Computed values

## SrTe2Br in Cmcm
DFT-r2SCAN results
volume: 33 Å³/atom

## CaRh2Ge2 in I4/mmm
DFT-PBEsol results
volume: 18 Å³/atom

## Sc5Nb5Si8 in P-1
DFT-PBE results
volume: 17 Å³/atom

## LaZn13 in Fm-3c
DFT-r2SCAN results
volume: 16 Å³/atom

## NbTa2C3 in I4/mmm
RPBE results
volume: 11 Å³/atom

## Zr6Ni16Si7 in Fm-3m
DFT-r2SCAN results
volume: 13 Å³/atom

## Ni3Si in Pm-3m
DFT-PBE results
volume: 11 Å³/atom

## ordered Mg0.25Zn0.75O in Pm-3m
r2SCANh results
volume: 10 Å³/atom

## ordered Hf0.5Zr0.5N in P4/mmm
DFT-PBE results
volume: 12 Å³/atom

## Li2MgNi3N3 in P-62m
DFT-r2SCAN results
volume: 13 Å³/atom

## SiTi3N2 in Amm2
DFT-r2SCAN results
volume: 14 Å³/atom

## CaCN2 in R-3m
PET-OMat-S (machine-learned potential) results
volume: 15 Å³/atom
experimental value: volume = 14.54 Å³/atom (diffraction)

## KMgAs in P63/mmc
r2SCAN+rVV10 results
volume: 29 Å³/atom

## Na9Sm6NbO16 in P2/m
DFT-HSE06 results
volume: 14 Å³/atom

## LiWS2 in P-1
DFT-r2SCAN results
volume: 16 Å³/atom

## IrMoO5 in Amm2
DFT (LDA) results
volume: 13 Å³/atom